First-principles data

According to mBEEF, Mg₄InGaAs₂N₈ [Pm, monoclinic] (at the lattice parameters of Mg₄InGaSb₂N₈) has a computed band gap of 1.84 eV.

At the r2SCAN level, Hf₃ZrN₄ [P6₃/mmc, hexagonal] shows a computed band gap of 0.00 eV.

At the HSE06 level, MnGaSn₂S₅ [Cmc2₁, orthorhombic] shows a computed band gap of 0.00 eV.

According to HSE06, BaTmPuO₆ [P3̄1c, trigonal] (remark: 4f levels left out) has a computed band gap of 3.20 eV.

At the r2SCAN level, Sr₃Cu₃Zn [Imm2, orthorhombic] shows a computed band gap of 0.00 eV.

At the HSE06 level, Pt₃AgCu₄ [Pmm2, orthorhombic] (-2% uniaxial deformation along [010]) shows a computed band gap of 0.00 eV.

According to HSE06, Ag₂UBr₆ [R3̄, rhombohedral] has a computed band gap of 2.79 eV.

According to PBEsol, Sn₄Ge₆SiC [Cm, monoclinic] has a computed band gap of 0.00 eV.

At the HSE06 level, CsYP₂Se₄S₃ [C2, monoclinic] shows a computed band gap of 2.50 eV.

According to HISS, a 2D sheet of ZrTeHI [R3m, rhombohedral] (layer count 4) has a computed band gap of 0.00 eV.

According to HSE06, TaVBr₆ [P3̄1m, trigonal] has a computed band gap of 1.14 eV.

At the HSE06 level, the (010) surface of MgBeSe2 [Cm] (3.8 Å film) shows a computed band gap of 4.28 eV.

According to HSE06, Cs₂Bi(CO₃)₂ [C2/m, monoclinic] has a computed band gap of 2.12 eV.

According to HSE06, Cs2I3O8(IO3) [P63] has a computed band gap of 4.22 eV.

According to rev-vdW-DF2, MoSSe [Pm, monoclinic] has a computed band gap of 0.00 eV. In the lab, MoSSe (P3m1) shows a band gap of 1.96 eV (film, 1 layer, 13 K, scanning tunnelling spectroscopy).

At the HSE06 level, BiSc₂IrO₈ [Cmmm, orthorhombic] shows a computed band gap of 2.11 eV.

According to HSE06, Rb₃MnH₅ [I4/mcm, tetragonal] has a computed band gap of 3.84 eV.

According to HSE06, Cs2InP [Amm2] has a computed band gap of 0.72 eV.

According to HSE06, NaCl-type hafnium(IV) carbide has a computed band gap of 0.00 eV.

At the HSE06 level, K₂GeSe₂S [C2/m, monoclinic] shows a computed band gap of 2.77 eV.

According to HSE06, CuPt₃Al₈ [Pm3̄m, cubic] has a computed band gap of 0.00 eV.

According to HSE06, Li₂Ca₃Ge₂Te₄Se₂ [R3̄m, rhombohedral] has a computed band gap of 2.04 eV.

According to PBEsol, indium(II) telluride-II (-2% uniaxial deformation along [110]) has a computed band gap of 0.00 eV. As measured, unstrained InTe (tetragonal TlSe-type, I4/mcm) has a band gap of 0.4 eV (77 K, scanning tunnelling spectroscopy).

According to r2SCAN, NiGa₃O₃ [Pm, monoclinic] has a computed band gap of 0.00 eV.

According to HSE06, Li₂IrCuH₆ [P3̄m1, trigonal] has a computed band gap of 2.32 eV.

According to HSE06, CsMnCl₄ [C2/m, monoclinic] has a computed band gap of 2.17 eV.

According to r2SCAN, Sc₁₂Co₆Ag [Im3̄, cubic] has a computed band gap of 0.00 eV.

According to HSE06, Cs₃RbRe₂O₈ [C2/m, monoclinic] has a computed band gap of 2.25 eV.

According to r2SCAN, Y7In3C2 [Cmmm] has a computed band gap of 0.00 eV.

At the HSE06 level, manganous bromide [P3̄m1, trigonal] shows a computed band gap of 4.11 eV. In experiments on MnBr2 (P-3m1), the band gap is 5.1 eV (film, 2 layers, 1.7 K, scanning tunnelling spectroscopy).

According to LDA, CuInSn [R3̄m, rhombohedral] has a computed band gap of 0.00 eV.

At the HSE06 level, 21H-carborundum [P3m1, trigonal] (ε_biax = -2% in the (0001) plane) shows a computed band gap of 2.38 eV. In experiments on unstrained SiC (α (hexagonal), P63mc), the band gap is 3.0 eV.